1. W2Co3Ge (space group P63/mmc, #194), (0001) facet, no spin: DFT-PBEsol surface energy 2.86 J/m2
2. SrMg3(P2O7)2 (space group P21/c): DFT-r2SCAN elastic constant (C11) 156 GPa, elastic constant (C12) 53.1 GPa, elastic constant (C13) 63.0 GPa, elastic constant (C22) 146 GPa, elastic constant (C23) 57.1 GPa, elastic constant (C33) 213 GPa
3. BaAg2SiSe2S2 (space group C2, #5): r2SCAN and r2SCAN+rVV10 (remark: signs depend on the cell's orientation) ions' part of the Pockels coefficient (r43) -4.28 pm/V, ions' part of the Pockels coefficient (r12) 1.10 pm/V, ions' part of the Pockels coefficient (r61) 0.88 pm/V, ions' part of the Pockels coefficient (r32) -1.18 pm/V, ions' part of the Pockels coefficient (r41) -1.37 pm/V, ions' part of the Pockels coefficient (r63) -0.99 pm/V
4. Ni5S8 (space group R-3m, #166): r2SCAN+rVV10 energy of formation -0.32 eV/atom
5. BaMg2F8 (space group C2/m, #12): r2SCAN shifted to the HSE06 gap onset of direct absorption at 1 per μm 4.11 eV, calculated onset above band gap 0.16 eV, onset of direct absorption at 10 per μm 4.72 eV, direct absorption at 589 nm 0.00 per μm, efficiency of an ideal solar cell 0.5 μm thick by direct absorption 0.0 %
6. LaB4 (space group P4/mbm): revPBE+D3 energy of formation -0.62 eV/atom
7. TiIr2Al3 (space group Pmc21, #26): DFT-r2SCAN absorption of a small sphere in water (400 to 700 nm) 11 μm²/μm³, absorption of a small sphere in water (700 to 1350 nm) 4.3 μm²/μm³
8. CsPb3Cu4Cl12 (space group R32, #155): r2SCAN+U+rVV10 calculated whole band gap of the insulating spin 3.30 eV
9. Ti3BN (space group P21/m, #11): DFT-r2SCAN net moment 0.00 μB/atom
10. Cs2CuNbSe4 (space group Fddd, #70): r2SCAN+rVV10 mean on site force constant (Cs) 27 N/m, mean on site force constant (Cu) 78 N/m, mean on site force constant (Nb) 359 N/m, mean on site force constant (Se) 119 N/m
11. AlB2-type zirconium diboride: DFT-PBEsol volume 10.1 Å³/atom; vs measured: volume 10.18 Å³/atom (diffraction)
12. BaPt3P3 (space group Pm-3n, #223): DFT-r2SCAN field gradient Vzz (Ba) 0.00 ×10²¹ V/m², field gradient Vzz (P) 1.54 ×10²¹ V/m², field gradient's asymmetry (P) 0.00